orthorhombic TaMo3 (space group Cmmm, #65) was studied in PBEsol, where its DOS within ~0.2 eV of EF equals 0.467 states/eV per atom, its average Fermi velocity equals 7.157 10⁵ m/s, its free-carrier plasma energy averaged over all directions equals 7.206 eV and its mean ρ0 × λ over crystal directions equals 8.387 10⁻¹⁶ Ω m².
Ti3AlB (space group Pm-3m) (on the lattice of Ti3AlC) was studied in PBE, where its DOS within ~0.2 eV of EF equals 0.566 states/eV per atom.
hexagonal TaN (space group P-62m, #189) (pressure: 9 GPa) was studied in r2SCAN, where its DOS within ~0.2 eV of EF equals 0.082 states/eV per atom, its free-carrier plasma energy averaged over all directions equals 3.299 eV, its ωp (basal plane) equals 3.315 eV, its c-axis unscreened plasma energy equals 3.266 eV, its mean ρ0 × λ over crystal directions equals 35.80 10⁻¹⁶ Ω m² and its ab-plane ρ × λ equals 34.47 10⁻¹⁶ Ω m².
A slab cut parallel to the (111) plane of Ni3Fe (film thickness ~8 Å) was studied in r2SCAN, where its DOS within ~0.2 eV of EF equals 0.540 states/eV per atom and its maximum site-projected spin moment equals 3.187 μ_B.
Ni2B (space group I4/mcm) was studied in r2SCAN+rVV10, where its DOS within ~0.2 eV of EF equals 0.575 states/eV per atom, its free-carrier plasma energy averaged over all directions equals 5.048 eV, its ωp (basal plane) equals 4.657 eV, its c-axis unscreened plasma energy equals 5.750 eV, its mean ρ0 × λ over crystal directions equals 7.830 10⁻¹⁶ Ω m² and its ab-plane ρ × λ equals 9.399 10⁻¹⁶ Ω m².
gamma-MoC (space group P-6m2) was studied in r2SCAN, where its DOS within ~0.2 eV of EF equals 0.195 states/eV per atom, its average Fermi velocity equals 5.849 10⁵ m/s, its free-carrier plasma energy averaged over all directions equals 4.187 eV, its ωp (basal plane) equals 4.380 eV, its c-axis unscreened plasma energy equals 3.771 eV and its mean ρ0 × λ over crystal directions equals 17.07 10⁻¹⁶ Ω m².
Within PBE, orthorhombic NbMo (space group Cmmm, #65) (biaxial ε∥ = -2%, (001) plane) is found to have a DOS within ~0.2 eV of EF of 0.624 states/eV per atom, an average Fermi velocity of 7.580 10⁵ m/s, a strain-induced change in total energy of 13.27 meV per atom and an average in-plane stress (σxx + σyy)/2 (tensile > 0) of -6.412 GPa.
L12 ScPt3 (space group Pm-3m, #221) was studied in LDA (VWN), where its DOS within ~0.2 eV of EF equals 0.662 states/eV per atom and its average Fermi velocity equals 4.004 10⁵ m/s.
rhombohedral In5NSb4 (space group R3m, #160) was studied in PW91, where its DOS within ~0.2 eV of EF equals 0.186 states/eV per atom.
trigonal ordered W0.5Mo0.5N (space group P3m1, #156) was studied in PBEsol, where its DOS within ~0.2 eV of EF equals 0.642 states/eV per atom, its average Fermi velocity equals 3.702 10⁵ m/s, its Hill-averaged shear modulus GH equals 77.63 GPa, its Young's modulus (Voigt–Reuss–Hill average) equals 214.5 GPa, its stiffness matrix element C11 equals 373.4 GPa and its stiffness matrix element C12 equals 208.4 GPa.
Within GFN1-xTB (tight binding), tetragonal ZrS (space group P4/nmm, #129) is found to have a DOS within ~0.2 eV of EF of 3.375 states/eV per atom and an average Fermi velocity of 0.827 10⁵ m/s.
cubic perovskite SrFeO3 (space group Pm-3m, #221) was studied in r2SCAN, where its DOS within ~0.2 eV of EF equals 0.164 states/eV per atom, its spin polarization ratio near the Fermi energy equals 16.73 % and its maximum site-projected spin moment equals 3.350 μ_B. Measurements on SrFeO3 (Pm-3m) find an ordered moment of 2.7 μB (perovskite, for Fe, 77 K, helical spin structure).
IrPtAl2 (space group P4/mmm) was studied in LDA, where its DOS within ~0.2 eV of EF equals 0.223 states/eV per atom and its average Fermi velocity equals 9.099 10⁵ m/s.
In3N2As (space group P3m1) was studied in LDA, where its DOS within ~0.2 eV of EF equals 0.163 states/eV per atom.
tetragonal TiH2 (pressure: 5 GPa) was studied in r2SCAN, where its DOS within ~0.2 eV of EF equals 0.301 states/eV per atom, its average Fermi velocity equals 2.998 10⁵ m/s, its free-carrier plasma energy averaged over all directions equals 3.350 eV, its ωp (basal plane) equals 3.284 eV, its c-axis unscreened plasma energy equals 3.477 eV and its mean ρ0 × λ over crystal directions equals 15.85 10⁻¹⁶ Ω m².
The (010) surface of Nb2AsP (space group Imm2) (11.9 Å film) was studied in WC, where its DOS within ~0.2 eV of EF equals 0.538 states/eV per atom.
hexagonal close-packed Ti (pressure: 3 GPa) was studied in r2SCAN, where its DOS within ~0.2 eV of EF equals 0.880 states/eV per atom, its free-carrier plasma energy averaged over all directions equals 3.983 eV, its ωp (basal plane) equals 3.915 eV, its c-axis unscreened plasma energy equals 4.116 eV, its mean ρ0 × λ over crystal directions equals 11.89 10⁻¹⁶ Ω m² and its ab-plane ρ × λ equals 12.92 10⁻¹⁶ Ω m². When Ti (P63/mmc) at ambient pressure is measured, the plasma energy is 2.52 eV (Drude fit by eye to infrared optical constants).
4H-Ag (pressure: 5 GPa) was studied in SCC-DFTB (tight binding), where its DOS within ~0.2 eV of EF equals 0.335 states/eV per atom and its average Fermi velocity equals 11.45 10⁵ m/s.
hexagonal YGa2 (space group P6/mmm, #191) was studied in PBE, where its DOS within ~0.2 eV of EF equals 0.418 states/eV per atom and its average Fermi velocity equals 6.413 10⁵ m/s.
tetragonal VMoC (space group I-4m2, #119) was studied in r2SCAN, where its DOS within ~0.2 eV of EF equals 0.700 states/eV per atom, its Hill-averaged shear modulus GH equals 117.7 GPa, its Young's modulus (Voigt–Reuss–Hill average) equals 299.4 GPa, its stiffness matrix element C11 equals 537.8 GPa, its stiffness matrix element C12 equals 123.0 GPa and its stiffness matrix element C13 equals 139.6 GPa.
sudburyite (PdSb) was studied in r2SCAN, where its DOS within ~0.2 eV of EF equals 0.408 states/eV per atom, its average Fermi velocity equals 8.824 10⁵ m/s, its free-carrier plasma energy averaged over all directions equals 6.867 eV, its ωp (basal plane) equals 6.916 eV, its c-axis unscreened plasma energy equals 6.768 eV and its mean ρ0 × λ over crystal directions equals 10.19 10⁻¹⁶ Ω m².
δ-AuSn (space group P63/mmc, #194) (biaxial ε∥ = +0.8%, (11-20) plane) was studied in PW91, where its DOS within ~0.2 eV of EF equals 0.346 states/eV per atom, its average Fermi velocity equals 11.35 10⁵ m/s, its strain-induced change in total energy equals 0.691 meV per atom and its average in-plane stress (σxx + σyy)/2 (tensile > 0) equals 0.625 GPa.
Within PBE, cubic LaH2 (biaxial ε∥ = -0.5%, (001) plane) is found to have a DOS within ~0.2 eV of EF of 0.326 states/eV per atom, an average Fermi velocity of 4.984 10⁵ m/s, a strain-induced change in total energy of 0.254 meV per atom and an average in-plane stress (σxx + σyy)/2 (tensile > 0) of -0.445 GPa.
Within SCAN, tetragonal Al2Ge (space group I4/mcm, #140) (at the lattice parameters of Hf2Ge) is found to have a DOS within ~0.2 eV of EF of 0.408 states/eV per atom.
Within r2SCAN, tetragonal Au (space group I4/mmm, #139) is found to have a DOS within ~0.2 eV of EF of 0.270 states/eV per atom, an average Fermi velocity of 14.31 10⁵ m/s, a free-carrier plasma energy averaged over all directions of 9.143 eV, an ωp (basal plane) of 9.154 eV, a c-axis unscreened plasma energy of 9.122 eV and a mean ρ0 × λ over crystal directions of 8.554 10⁻¹⁶ Ω m². In the lab, Au (Fm-3m) shows a plasma energy of 9.03 eV (Drude fit by eye to infrared optical constants), a plasma energy of 9 eV (approximate, Drude plasma energy) and a plasma energy of 9.01 eV (unscreened Drude value).
Within rSCAN, Heusler HfPd2Al (space group Fm-3m) is found to have a DOS within ~0.2 eV of EF of 0.550 states/eV per atom and an average Fermi velocity of 4.888 10⁵ m/s.
Within LDA, delta-Al3Ni2 is found to have a DOS within ~0.2 eV of EF of 0.252 states/eV per atom.
VMoCSi (space group P3m1) was studied in PBE, where its DOS within ~0.2 eV of EF equals 0.742 states/eV per atom and its average Fermi velocity equals 2.496 10⁵ m/s.
nickeline (NiAs) (space group P63/mmc) (+2% biaxial strain in the (0001) plane, other dimensions held) was studied in r2SCAN, where its DOS within ~0.2 eV of EF equals 0.557 states/eV per atom, its strain-induced change in total energy equals 11.80 meV per atom and its average in-plane stress (σxx + σyy)/2 (tensile > 0) equals 6.264 GPa.
CaF2-type CoSi2 (+1.5% strain along [001], no Poisson relaxation) was studied in WC, where its DOS within ~0.2 eV of EF equals 0.343 states/eV per atom and its average Fermi velocity equals 7.457 10⁵ m/s.
Within PBEsol, Heusler LuPd2Sn is found to have a DOS within ~0.2 eV of EF of 0.438 states/eV per atom, an average Fermi velocity of 5.716 10⁵ m/s, a Hill-averaged shear modulus GH of 31.89 GPa, a Young's modulus (Voigt–Reuss–Hill average) of 88.58 GPa, a stiffness matrix element C11 of 155.5 GPa and a stiffness matrix element C12 of 121.7 GPa.
famatinite (Cu3SbS4) was studied in r2SCAN, where its DOS within ~0.2 eV of EF equals 0.145 states/eV per atom.